{"compound": "AlIn₂MgSr₂", "space_group": "Cm, no. 8", "system": "uniaxially strained by +2.25% along [010], zero transverse strain", "method": "PET-OMAD-S (machine-learned potential)", "remark": "without LO-TO splitting", "highest Γ-point phonon frequency [cm-1]": 222}
{"compound": "low-temperature orthorhombic CuLa₂O₄", "expt.": "highest zone-centre phonon 684 cm⁻¹ (10 K, infrared reflectance with Kramers-Kronig analysis)", "method": "r²SCAN", "remark": "has imaginary modes; without LO-TO splitting", "highest Γ-point phonon frequency [cm-1]": 659}
{"compound": "Cl₂IRb", "space_group": "P6₃/mmc, no. 194", "system": "at the lattice parameters of KICl₂", "method": "r²SCAN", "remark": "without LO-TO splitting", "highest Γ-point phonon frequency [cm-1]": 295}
{"compound": "AlC₄N₂H₄Br₃", "space_group": "C2/c, no. 15", "method": "r2SCAN+rVV10", "remark": "without LO-TO splitting", "highest Γ-point phonon frequency [cm-1]": 3211}
{"compound": "MnCo3Ga4", "space_group": "P4/mmm", "system": "+3% uniaxial strain along [001]", "method": "GGA-PBEsol", "remark": "without LO-TO splitting", "highest Γ-point phonon frequency [cm-1]": 257}
{"compound": "α-O₂Pb", "system": "sheared by +3.6% between the [001] and [100] axes", "expt.": "unstrained O2Pb (P42/mnm): highest zone-centre phonon 653 cm⁻¹ (Raman)", "method": "GAM", "remark": "without LO-TO splitting", "highest Γ-point phonon frequency [cm-1]": 550}
{"compound": "Ir₂Nb₃Ta₃", "space_group": "R32, no. 155", "method": "MACE-MPA-0 (machine-learned potential)", "remark": "without LO-TO splitting", "highest Γ-point phonon frequency [cm-1]": 242}
{"compound": "rock-salt PbSe", "space_group": "Fm-3m", "expt.": "zone-centre TO phonon 44 cm⁻¹ (300 K)", "method": "optB88-vdW", "remark": "without LO-TO splitting", "highest Γ-point phonon frequency [cm-1]": 42}
{"compound": "BrCsH₂Sn", "space_group": "Cm, no. 8", "method": "HISS", "remark": "without LO-TO splitting", "highest Γ-point phonon frequency [cm-1]": 1651}
{"compound": "MgSrZn₅", "space_group": "I4̄m2, no. 119", "method": "PET-MAD-S 1.6 (machine-learned potential)", "remark": "without LO-TO splitting", "highest Γ-point phonon frequency [cm-1]": 313}
{"compound": "BiGe₂S₅Sb", "space_group": "Cm, no. 8", "method": "PET-MAD-S 1.6 (machine-learned potential)", "remark": "without LO-TO splitting", "highest Γ-point phonon frequency [cm-1]": 293}
{"compound": "CoMnSn", "space_group": "I4mm, no. 107", "method": "HISS", "remark": "doubtful; without LO-TO splitting", "highest Γ-point phonon frequency [cm-1]": 236}
{"compound": "Ba2Mn2Bi2O", "space_group": "P63/mmc", "method": "r2SCAN+rVV10", "remark": "without LO-TO splitting", "highest Γ-point phonon frequency [cm-1]": 619}
{"compound": "Li₂O₁₁Ta₄", "space_group": "R3̄c, no. 167", "method": "r²SCAN", "remark": "without LO-TO splitting", "highest Γ-point phonon frequency [cm-1]": 896}
{"compound": "Se₅TeZr₃", "space_group": "P3m1, no. 156", "method": "r2SCAN+D3(BJ)", "remark": "without LO-TO splitting", "highest Γ-point phonon frequency [cm-1]": 260}
{"compound": "O₇WY₃", "space_group": "C222₁, no. 20", "method": "r2SCAN+U", "remark": "without LO-TO splitting", "highest Γ-point phonon frequency [cm-1]": 836}